Computed values

Sc₄Ge₂O₄Te in #139 by DFT-r2SCAN → G 49 GPa, Young's modulus 126 GPa
(001)-oriented VAlF₅ surface in #71, 11.3 Å thick by DFT-r2SCAN → surface EA 4.49 eV
diamond (carbon) by DFT-r2SCAN → longitudinal wave speed c_L in a polycrystal 18.30 km/s, shear sound speed (polycrystalline) 12.46 km/s, Θ_D (elastic) 2270 K; vs lab value: longitudinal speed of sound 18000 m/s (diamond), transverse speed of sound 12.8 km/s (diamond), Debye temperature 1860 K (diamond, 3-layer polytype, calorimetric, fitted where Cm = half of 3R)
(001)-oriented WRh₃ surface in #59, 4.7 Å thick by rev-vdW-DF2 (remark: doubtful: it includes the strain energy of another functional's geometry) → surface energy per unit area 2.75 J/m²
CsAcZnO3 in P21/m by DFT-HSE06 → computed minimum vertical gap between the valence and conduction bands 3.79 eV, computed energy gap including spin-orbit interaction 3.35 eV, computed minimum direct band gap with spin-orbit coupling 3.67 eV
RbPaPuO6 in Imma by DFT-r2SCAN → convex hull distance ΔE_hull 106 meV atom⁻¹, cohesive energy 6.03 eV/atom, calculated density 6.26 g/cm³, energy of formation including the spin-orbit interaction -3.058 eV/atom
(110)-oriented YMgCo₂Ni₂ surface in #44 by DFT-r2SCAN → surface energy per unit area 1.79 J/m²
Y2ScNi9 in R-3m, at 1.5 GPa by PBEsol+DMFT → largest long-lived d-shell local moment in the paramagnetic state 0.124 μ_B, maximum equal-time d-shell moment 1.016 μ_B, mass enhancement m*/m 1.528
Ca₆Al₂Sb in #71 by DFT-r2SCAN → density of states at the Fermi level 0.64 per eV per atom
Gd₅As₂O₁₀F in #1 by DFT-r2SCAN → separation of the two highest valence bands in the VBM spin channel 0.01 eV
příbramite (copper antimony diselenide) in #62, at a temperature of 300 K by r2SCAN+rVV10 → κ_lat 1.7 W m⁻¹ K⁻¹, κ_L (isotopically pure) 1.7 W m⁻¹ K⁻¹, phonon thermal conductivity κ_ph in grains of size 100 nm 1.1 W m⁻¹ K⁻¹, phonon thermal diffusivity D_ph 1.0 mm²/s, constant-volume heat capacity 1.70 MJ/(m³ K), heat-capacity-weighted anharmonic linewidth (% of frequency) 4.6; vs lab value: thermal conductivity 1.49 W/(m K) (300 K)
NaFe4Pt2 in P42/mnm by DFT-r2SCAN → total magnetic moment per atom 1.83 μ_B/atom
Ni₁₅GeSi₄ in #123 by DFT-r2SCAN → Ni 3d partial density of states at the Fermi level per eV per Ni atom 0.61, Ge 4s partial density of states at the Fermi level per eV per Ge atom 0.00, Ge 4p partial density of states at the Fermi level per eV per Ge atom 0.061, Si 3p partial density of states at the Fermi level per eV per Si atom 0.054
Y2Hf2O5Se2 in I4/mmm by DFT-HSE06 → computed band gap 3.04 eV
Ba2IClF2 in P4mm by r2SCAN+rVV10 → number of 2p electrons per fluorine atom in filled states 5.8, F 2p-band center vs. VBM (occupied states) -3.24 eV
CdAl₂O(BO₃)₂ in #155 by DFT-r2SCAN → formation energy from the elements -2.68 eV/atom
HfGaSi in Cmcm by DFT-r2SCAN → wavelength at the reflectance minimum 650 nm, R_min at the reflectivity dip 45 %
glassy 76.5SnO₂-13In₂O₃-10.5Ga₂O₃ (mol%) by r2SCAN+rVV10 (remark: a learned potential made the glass) → harmonic phonon specific heat at 100 K 0.161 J/g·K, harmonic phonon specific heat at 150 K 0.240 J/g·K, harmonic phonon specific heat at 200 K 0.302 J/g·K, harmonic phonon specific heat at 250 K 0.349 J/g·K, harmonic phonon specific heat at 300 K 0.384 J/g·K, harmonic phonon specific heat at 400 K 0.428 J/g·K
Y₆CoBiSb in #174, (10-10)-plane biaxial strain: +3% by DFT-r2SCAN (remark: doubtful: the average over energy may be far from the value at the Fermi level itself, and can even change the other way) → electronic density of states near the Fermi level (within about 0.2 eV) 1.205 states/eV per atom
2H-vanadium(IV) telluride in #194 by DFT (LDA) (remark: without LO-TO splitting) → highest optical phonon frequency at Γ 296 1/cm
Hf₄C₃ in #12, wavelength: 633, thickness: 10 by DFT-r2SCAN → b* 2, C* 2, integrated solar absorptance A_sol of an optically flat surface 53 %, daylight transmittance at a film thickness of 10 nm 35 %, spectral bandwidth of optical hyperbolicity 0.00 eV, reflectance contrast between polarisations at 633 nm 7 points
Ca₂LaNi₈Pt in #166 by DFT-r2SCAN → principal component of the electric field gradient at the calcium site 0.88 ×10²¹ V/m², Ca-site field-gradient asymmetry parameter 0.00, Ca quadrupolar coupling constant C_Q (absolute value) 0.864 MHz, highest NQR transition frequency for Ca 0.185 MHz, principal component of the electric field gradient at the lanthanum site 9.11 ×10²¹ V/m², La-site field-gradient asymmetry parameter 0.00
Sn₂SSe₃ in #8, two-dimensional crystal, 1-layer slab by r2SCAN+D3(BJ) (remark: doubtful) → surface EA 5.18 eV
ScMgZrAg in #99 by DFT-r2SCAN → absorption cross section per particle volume (C_abs/V) for a small sphere immersed in water, 400 to 700 nm 18 μm²/μm³, absorption cross section per particle volume (C_abs/V) for a small sphere immersed in water, 700 to 1350 nm 4.1 μm²/μm³
Ga₀.₁₂₅In₀.₈₇₅As/Al₀.₂₅Ga₀.₇₅As₀.₁₈₇₅Sb₀.₈₁₂₅ interface grown on GaSb(001) by HSE06+SOC → CBO (Al0.25Ga0.75As0.1875Sb0.8125 − Ga0.125In0.875As) 0.882 eV, VBO (Ga0.125In0.875As − Al0.25Ga0.75As0.1875Sb0.8125) -0.378 eV, computed band gap E_g of Ga0.125In0.875As 0.218 eV, computed band gap E_g of Al₀.₂₅Ga₀.₇₅As₀.₁₈₇₅Sb₀.₈₁₂₅ 0.723 eV
(010)-oriented YRh₂Bi₂ surface in #59, 7.1 Å thick by DFT-PBEsol → computed band gap 0.00 eV
MgZrMoO6 in P42nm by DFT-r2SCAN → number of 4d electrons per zirconium atom in filled states 1.7, Zr 4d-band center vs. VBM (occupied states) -3.52 eV, number of 4d electrons per molybdenum atom in filled states 3.3, Mo 4d-band center vs. VBM (occupied states) -4.68 eV, number of 2p electrons per oxygen atom in filled states 4.9, O 2p-band center vs. VBM (occupied states) -2.58 eV
Ba₂Nb₂O₇ in #12, uniaxial strain ∥ [010]: -1.5% by optB86b-vdW → computed E_g^dir 4.336 eV
LiTi₃N₄ in #12 by DFT-r2SCAN → calculated density 4.61 g/cm³, energy above the lowest-energy combination of other phases -12 meV atom⁻¹, cohesive energy 6.08 eV/atom, electronic DOS g(E_F) 0.20 per eV per atom
Au8GeS6 in Pna21 by DFT-r2SCAN → volume 23.3 A^3/atom
Na₃GdAt₆ in #5 by r2SCAN+rVV10 → volume 40.5 A^3/atom
ZrFeRhGa in F-43m by DFT-r2SCAN → volume 14.6 A^3/atom